According to DFT-PBEsol, Mo2Al3 (space group I4/mmm) (remark: without LO-TO splitting) has a top zone-centre optical mode of 345 cm^-1.
According to r²SCAN+rVV10, cubic Na3PS4 has a cell volume per atom of 21 Å³/atom. As measured, Na3PS4 (P-421c) has a volume of 21.44 Å³/atom (300 K, diffraction).
According to DFT-PBEsol, defect chalcopyrite CdAl2S4 (space group I-4) has a frequency of the lowest Γ-point optical mode (negative values denote imaginary frequencies) of 86.79 cm^-1, an average lattice thermal conductivity at 300 K of 6.654 W/m-K, a κL (⊥ c, 300 K) of 6.709 W/m-K, a phonon thermal conductivity along the c-axis at 300 K of 6.544 W/m-K and an average lattice thermal conductivity of the isotopically pure crystal at 300 K of 6.782 W/m-K.
At the r²SCAN+rVV10 level, Cs3SbSe4 (space group R3c) shows a magnetic moment per atom of 0.0 μB per atom.
According to r²SCAN+rVV10, spinel Y2CdSe4 has a lowest zone-centre optical mode frequency of 47 cm^-1 and a highest optical phonon frequency for q → 0 including the nonanalytic term of 246 cm^-1.
According to DFT-r2SCAN, LiMn2CuAs2 (space group P4/nmm) has a crystal density of 5.65 g/cm³, an E_coh per atom of 3.37 eV/atom and a density of states at the Fermi energy of 0.19 per eV per atom.
At the DFT-r2SCAN level, TmCuGaO4 (space group R3m) (remark: 4f moments left out; the magnetic order is undecided) shows a magnetic moment per atom of 0.1 μB per atom.
According to DFT-PBE, NbRe (space group Pm-3m) has a magnetic moment per atom of 0.0 μB per atom.
According to DFT-r2SCAN, SnNbSe2 (space group P-6m2) has a lightness index L* of 70, a lowest principal plasma energy of 2.03 eV and a plasmonic FOM (−Re ε/Im ε) at 633 nm of 0.00.
At the DFT-PBEsol level, rhombohedral KNbO3 (space group R3m) (remark: without LO-TO splitting) shows a top zone-centre optical mode of 568 cm^-1. When it is measured, the highest zone-centre phonon is 600 cm⁻¹ (A1(TO) frequency).
According to DFT-PBE, TiBe3 (space group R-3m) has a cell volume per atom of 10 Å³/atom.
At the TASK level, cubic antiperovskite Ca3NSb (+0.8% strain applied along the [001] axis) shows a harmonic mean of the directional hole effective masses of 0.271 m_0.
At the DFT (LDA) level, a nanosheet of SnZnSe2 (bilayer, 0° twist, Se atop Zn) shows a binding energy per unit area between the two layers of 0.272 J/m^2.
At the r²SCAN+rVV10 level, Na2CaAs (space group P4/nmm) shows a cell volume per atom of 27 Å³/atom.
According to G0W0@r²SCAN, Th4N4Se3 (space group Amm2) has a G0W0-corrected r2SCAN minimum direct band gap of 2.42 eV and a direct QP gap minus fundamental QP gap (G_0W_0 from r2SCAN) of 0.26 eV.
At the DFT-r2SCAN level, Ba2Ca(BO3)2 (space group C2/m) shows a κL,max/κL,min at 300 K (r2SCAN, BTE) of 1.54, a smallest eigenvalue of the κL tensor at 300 K (r2SCAN-BTE) of 2.13 W/m-K, a mode-averaged phonon linewidth normalized by frequency at 300 K with the r2SCAN meta-GGA of 3.2 %, a r2SCAN-BTE phonon thermal conductivity at 300 K, maximised over all directions of 3.29 W/m-K, a Λ50 at 300 K (phonon BTE, r2SCAN) of 18.0 nm and a Tr(κL)/3 of the isotopically pure material at 300 K (BTE, r2SCAN functional) of 2.67 W/m-K.
At the DFT (LDA) level, TaRuRhAl (space group P4mm) shows an average DOS within approximately ±0.2 eV of the Fermi level of 0.602 states/eV per atom and a mean Fermi velocity ⟨vF⟩ of 4.316 10⁵ m/s.
According to DFT-r2SCAN, LiSr2H4 (space group I4/mmm) has a crystal density of 3.15 g/cm³, an energy above the lowest-energy combination of other phases of 101 meV atom⁻¹ and a density of states at the Fermi energy of 0.34 per eV per atom.
According to LAK, InS (space group C2/m) (P = 1.5 GPa) has a theoretical min. direct gap of 1.932 eV. When InS (orthorhombic, Pnnm) at ambient pressure is measured, the smallest direct gap is 2.58 eV (single crystal, 10 K, optical absorption).
According to r²SCAN+rVV10, WPo3O9 (space group P-3) has a low-frequency dielectric constant of 31.
At the DFT-r2SCAN level, CoICl (space group I2_12_12_1) shows a magnetic moment per atom of 0.0 μB per atom.
According to r²SCAN+rVV10, TlSnSbO6 (space group P4_2nm) has a bulk modulus K of 190 GPa.
According to r²SCAN+rVV10, Ca4Tl3H2 (space group I4/mmm) has a highest Drude plasma frequency along any direction of 5.90 eV and a plasma frequency spread Δωp (max − min) of 4.47 eV.
According to DFT-r2SCAN, Ca3Mg2B14 (space group I4/mmm) (spin-unpolarized) has a bulk modulus K of 118 GPa.